What is the electron affinity of nitrogen (N)? It is zero or negative, since the atom doesn't bind an extra electron. Beryllium (Be) has no positive electron affinity: its atomic anion is unbound. What is the electron affinity of uranium (U)? It is 0.31 eV. The electron affinity of tellurium (Te) is 1.97 eV.